gadolinium(III) nitride (space group P63/mmc) | DFT-r2SCAN | volume: 15 Å³/atom; vs lab value: GdN (Fm-3m): volume 15.62 Å³/atom (diffraction)